alpha-Zr (P63/mmc): theory against experiment

### Resistivity at 300 K
| source | value | notes |
|---|---|---|
| GGA-PBEsol | 50.15 μΩ cm | calculated |
| r²SCAN | 42.03 μΩ cm | calculated |
| lab | 40 μΩ cm | hcp, 293 K |
| lab | 41 μΩ cm | 293 K, soft |
| lab | 42.9 μΩ cm | 298 K |

### C44
| source | value | notes |
|---|---|---|
| r²SCAN | 33.53 GPa | calculated |
| GGA-PBEsol | 22.37 GPa | calculated |
| LDA | 18.1 GPa | calculated |
| LAK | 43.9 GPa | calculated |
| HSE | 48 GPa | calculated |
| PBE0 | 55.5 GPa | calculated |
| BLYP | 22.3 GPa | calculated |
| GGA-PBE | 25.63 GPa | calculated |
| EAM (force field) | 30.61 GPa | calculated |
| vdW-DF2 | 25.9 GPa | calculated |
| rev-vdW-DF2 | 23 GPa | calculated |
| revTPSS | 26.8 GPa | calculated |
| revPBE+D3 | 23.7 GPa | calculated |
| optB88-vdW | 22.4 GPa | calculated |
| lab | 32 GPa | hexagonal, single crystal, 293 K |
| lab | 32.07 GPa | α, hcp, single crystal, 292.85 K, adiabatic |
| lab | 32.14 GPa | hcp, single crystal, 298 K |

### Heat capacity at 300 K
| source | value | notes |
|---|---|---|
| r²SCAN | 24.8 J/(K mol Zr) | calculated |
| PET-OMAD-S (machine-learned potential) | 24.28 J/(K mol Zr) | calculated |
| GGA-PBE | 25.09 J/(K mol Zr) | calculated |
| GGA-PBEsol | 25 J/(K mol Zr) | calculated |
| lab | 24.8 J/(mol K) | heat capacity, 293 K, listed as c_v |
| lab | 25.6 J/(mol K) | heat capacity, α, 298.15 K |
| lab | 26 J/(mol K) | heat capacity, α, hcp, 298 K |
| lab | 25.36 J/(mol K) | heat capacity, α, hcp, 293 K |

### Lattice thermal conductivity at 300 K
| source | value | notes |
|---|---|---|
| r²SCAN | 12 W/(m K) | calculated |
| lab | 22.7 W/(m K) | thermal conductivity, α, 293 K |
| lab | 0.23 W/(cm K), or 23 W/(m K) | thermal conductivity, 273 K |

### Mean speed of sound
| source | value | notes |
|---|---|---|
| r²SCAN | 2.83 km/s | calculated |
| lab | 2.692 km/s | polycrystal, 298 K, Debye average of ultrasonic velocities |

### Entropy at 300 K
| source | value | notes |
|---|---|---|
| GGA-PBEsol | 40.93 J/(K mol Zr) | calculated |
| PET-OMAD-S (machine-learned potential) | 39.32 J/(K mol Zr) | calculated |
| GGA-PBE | 41.05 J/(K mol Zr) | calculated |
| lab | 38.99 J/(mol K) | standard entropy, 298.15 K |
| lab | 39 J/(mol K) | standard entropy, 298.15 K, evaluated compilation |
| lab | 38.91 J/(mol K) | standard entropy, 298 K |

### Bulk modulus
| source | value | notes |
|---|---|---|
| MEAM (force field) | 97.01 GPa | calculated |
| r2SCAN0 | 100 GPa | calculated |
| revTPSS | 99.2 GPa | calculated |
| PBE0 | 99.9 GPa | calculated |
| r²SCAN | 95 GPa | calculated |
| B3LYP | 96 GPa | calculated |
| GGA-PBEsol | 98.83 GPa | calculated |
| EAM (force field) | 97.09 GPa | calculated |
| MS2 | 96.8 GPa | calculated |
| revPBE | 90.4 GPa | calculated |
| LDA | 104 GPa | calculated |
| GGA-PBE | 93.82 GPa | calculated |
| BLYP | 88.7 GPa | calculated |
| HSE | 99 GPa | calculated |
| lab | 89 GPa | - |
| lab | 95.3 GPa | polycrystal, ultrasonic interferometry |
| lab | 91 GPa | polycrystal, crystal bar |
| lab | 94.5 GPa | adiabatic, ultrasonics |

### Poisson's ratio
| source | value | notes |
|---|---|---|
| revPBE+D3 | 0.341 | calculated |
| vdW-DF-cx | 0.351 | calculated |
| r2SCAN+D4 | 0.312 | calculated |
| r²SCAN | 0.311 | calculated |
| BEEF-vdW | 0.327 | calculated |
| PBE0 | 0.263 | calculated |
| vdW-DF2 | 0.336 | calculated |
| LDA | 0.373 | calculated |
| revPBE | 0.325 | calculated |
| revTPSS | 0.339 | calculated |
| GGA-PBE | 0.339 | calculated |
| vdW-DF3-opt2 | 0.352 | calculated |
| PET-OMat-S (machine-learned potential) | 0.355 | calculated |
| HSE | 0.274 | calculated |
| lab | 0.34 | alpha, hcp |
| lab | 0.33 | 298 K, crystal bar |
| lab | 0.35 | α (hcp), 298 K |

### Density
| source | value | notes |
|---|---|---|
| r2SCAN+D4 | 6.47 g/cm³ | calculated |
| GGA-PBEsol | 6.741 g/cm³ | calculated |
| r²SCAN | 6.45 g/cm³ | calculated |
| LDA | 6.994 g/cm³ | calculated |
| GGA-PBE | 6.473 g/cm³ | calculated |
| r2SCAN+rVV10 | 6.51 g/cm³ | calculated |
| lab | 6.51 g/cm³ | hcp, 293 K |
| lab | 6.506 g/cm³ | at STP |
| lab | 6.44 g/cm³ | 298 K |
| lab | 6.5 g/cm³ | α |

### Shear modulus
| source | value | notes |
|---|---|---|
| BEEF-vdW | 37.1 GPa | calculated |
| PBE0 | 56.4 GPa | calculated |
| CHGNet 0.3.0 (machine-learned potential) | 9.27 GPa | calculated |
| LDA | 28.8 GPa | calculated |
| HSE | 52.6 GPa | calculated |
| PET-OMat-S (machine-learned potential) | 28.43 GPa | calculated |
| GGA-PBE | 34.14 GPa | calculated |
| OFR2 | 40.8 GPa | calculated |
| LAK | 47.2 GPa | calculated |
| HSEsol | 51.9 GPa | calculated |
| GGA-PBEsol | 31.68 GPa | calculated |
| optB86b-vdW | 33 GPa | calculated |
| revPBE | 35.9 GPa | calculated |
| r²SCAN | 41 GPa | calculated |
| lab | 35 GPa | hcp |